Calculated properties

formula; space group; case; experiment; method; remark; result
Mg1 Nd1 Sn1; I4/mmm, No. 139; -; -; r²SCAN; -; "spectral reflectance R(λ) at 450 nm 43 %; spectral reflectance R(λ) at 550 nm 44 %; spectral reflectance R(λ) at 633 nm 44 %; spectral reflectance R(λ) at 650 nm 44 %"
Y2PdAuGa4; Amm2; -; -; r²SCAN; -; "imaginary part of the dielectric constant due to interband transitions at 0.5 eV 36; imaginary part of the dielectric constant due to interband transitions at 0.75 eV 27; imaginary part of the dielectric constant due to interband transitions at 1 eV 32; imaginary part of the dielectric constant due to interband transitions at 1.25 eV 36; imaginary part of the dielectric constant due to interband transitions at 1.5 eV 30; imaginary part of the dielectric constant due to interband transitions at 2 eV 21"
PdP2O7; P21/c; -; -; r2SCAN shifted to the HSE06 gap; -; "refractive index at 589 nm nearly normal to the bc plane 2.10; refractive index at 589 nm for light polarized along b 2.32; RI at 589 nm (10° from the c axis) 2.40"
Ti3AlN(100) with a TbAs(100) overlayer; -; -; -; r2SCAN+rVV10; -; "work of separation 2.47 J/m^2; shortest nearest-neighbor distance across the interface 2.34 Å; contact potential V_c 0.21 eV"
NaHgIF2; P21/m; -; -; r2SCAN+rVV10; -; "ΔE_hull 44 meV atom⁻¹; atomisation energy per atom 2.77 eV per atom; theoretical density 6.13 g/cm3; DFT+SOC formation energy -1.737 eV per atom"
Ag5 Te4 Y1; Immm, No. 71; -; -; r2SCAN+rVV10; elastically unstable; theoretical density 6.92 g/cm3
Fe1 Ni1 Pt1; Cm, No. 8; -; -; r²SCAN; -; magnetic moment per atom 1.43 Bohr magnetons per atom
Sn3Pb3Si2; P3m1; +1% biaxial strain in the (0001) plane; -; PET-OMat-S (machine-learned potential); -; lowest q = 0 optical phonon frequency ν_opt (minus sign if imaginary) 18.47 cm-1
H1 O3 P1 Tl1; P21/c, No. 14; -; -; r²SCAN; without LO-TO splitting; highest-frequency Γ mode without LO–TO splitting 2765 cm-1
HfNbCu2Sn4; P4mm; -; -; r²SCAN; -; "average partial charge on hafnium by Bader partitioning 1.39 e; average partial charge on niobium by Bader partitioning 0.81 e; average partial charge on copper by Bader partitioning -0.29 e; average partial charge on tin by Bader partitioning -0.40 e"
2H-WS2; P63/mmc; at 300 K; thermal conductivity 53 W/(m K) (bilayer); r2SCAN+rVV10; -; "phonon thermal conductivity 140 W/m·K; isotopically pure κ_ph 190 W/m·K; lattice thermal conductivity κ_L for 100 nm grains 32 W/m·K; phonon thermal diffusivity D_ph 70 mm²/s; constant-volume heat capacity 1.93 MJ/(m³ K); anharmonic linewidth/frequency (heat-capacity-weighted, %) 0.13"
I6 Li2 Zr1; R-3, No. 148; -; -; r2SCAN+rVV10; -; formation energy per atom -1.22 eV per atom
tetragonal HfO2; -; nitrogen-for-oxygen substitution (NO); -; HSE; further charges may be stable; "(3+/+) thermodynamic transition level above the valence band edge 2.12 eV; (3+/+) thermodynamic transition level below the conduction band edge 4.25 eV; (+/−) thermodynamic transition level above the valence band edge 2.46 eV; (+/−) thermodynamic transition level below the conduction band edge 3.90 eV"
Al3 Cu12 Ge1; P4/mmm, No. 123; -; -; r²SCAN; -; "orbital-resolved DOS at E_F for Cu 3d (eV⁻¹ per Cu atom) 0.095; orbital-resolved DOS at E_F for Al 3p (eV⁻¹ per Al atom) 0.46; orbital-resolved DOS at E_F for Ge 4s (eV⁻¹ per Ge atom) 0.062; orbital-resolved DOS at E_F for Ge 4p (eV⁻¹ per Ge atom) 0.50"
La2Pt5Al3; Ibam; -; -; r²SCAN; -; "hyperbolic bandwidth 0.00 eV; average interband ε₂ between 800 and 2500 nm 45"
Cs2 F6 K1 Sb1; Fm-3m, No. 225; -; -; GGA-PBEsol; -; median energy of optical transitions 10.82 eV
Br1 N1 Ti1; R-3m, No. 166; -; Br1 N1 Ti1 (Pmmn): volume 18.26 Å³/atom (diffraction); MACE-MPA-0+D3(BJ) (machine-learned potential); -; V/N 16.8 Å³/atom
Ge(100)/hexagonal CuAlO2(10-10) stack; -; -; -; r2SCAN+rVV10 with HSE06 band edges; -; "valence band offset (Ge relative to CuAlO2) 1.97 eV; conduction band offset (Ge relative to CuAlO2) -0.866 eV"
Cs1 Ge1 Sb1; P3m1, No. 156; -; -; r2SCAN+rVV10 shifted to the HSE06 gap; -; "static refractive index n(0) 3.70; clamped-ion dielectric permittivity ε(∞) 13.7; 589 nm refractive index 3.73; static electronic birefringence 0.417; birefringence at a wavelength of 589 nm 0.872; direct optical absorption onset E_onset at 1 μm⁻¹ 0.41 eV"
C2 Ni1 Sr1; Amm2, No. 38; -; -; r²SCAN; -; "single-axis rms displacement u_rms (Sr, 0 K) 0.039 Å; single-axis rms displacement u_rms (Ni, 0 K) 0.040 Å; single-axis rms displacement u_rms (C, 0 K) 0.057 Å"
K6 O1 Se2; Cmce, No. 64; (131)-oriented surface; -; r²SCAN; -; specific surface energy 0.20 J/m^2
Ag2 Ca3 Zn7; C2/m, No. 12; -; -; HSE; -; D(E) averaged from about 0.4 eV below to about 0.4 eV above E_F 0.378 states/eV per atom
Au1 V1; P4/nmm, No. 129; neutral vacant gold site (Va_{Au}), 32-site supercell; -; GGA-PBEsol; -; D(E) averaged from about 0.4 eV below to about 0.4 eV above E_F 1.132 states/eV per atom
B2 Nb1 Ti1; Amm2, No. 38; -; -; r²SCAN; -; "ħω_p 4.76 eV; root-mean-square Fermi velocity 4.88 ×10⁵ m/s; interconnect figure of merit ρλ 11.3 ×10⁻¹⁶ Ω m²; minimum plasma energy ħω_p 3.53 eV; maximum Drude plasma frequency 6.48 eV; ρλ along the most favorable axis 6.26 ×10⁻¹⁶ Ω m²"
Nb3 Zn1; Pm-3m, No. 221; lattice parameters set to Zr3Zn values; -; HSE; -; lowest q = 0 optical phonon frequency ν_opt (minus sign if imaginary) 118.8 cm-1
Ag1 Cu6 In1; P-6m2, No. 187; -; -; r²SCAN; -; calculated band-gap energy 0.00 eV
Mg2Pd3Ag; P4/mmm; -; -; r²SCAN; -; V/N 15.7 Å³/atom
MgCdTe2; R3m; self-trapped hole; -; r2SCAN+rVV10; no self-trapped carrier was found; energy gain upon self-trapping 0.00 eV
Nb6 S8 Sn1; P-3, No. 147; -; -; r²SCAN; -; bulk modulus B 104 GPa
In1 Ir1 Zr1; P-62m, No. 189; -; -; r²SCAN; -; "C11 256 GPa; C12 159 GPa; C13 122 GPa; C33 178 GPa; C44 85.8 GPa"
cubic K2Sn2O3; -; (211)-oriented surface, terminated by O (out of KSnO) over Sn and, on the other side, terminated by KSn (out of KSnO) over 2 O; -; r²SCAN; -; "mean E_surf 0.58 J/m^2; empty surface state depth below E_C 0.93 eV; average tensile surface stress (τ_11 + τ_22)/2 -0.1 N/m"
Ca1 F1 N1 Sr1; R3m, No. 160; -; -; HSE; -; "clamped-ion dielectric permittivity ε(∞) 3.87; refraction index 1.97; linear birefringence 0.165; sub-gap reflectivity R 0.106; electronic contribution to the polarizability 7.96 Å³ per formula unit"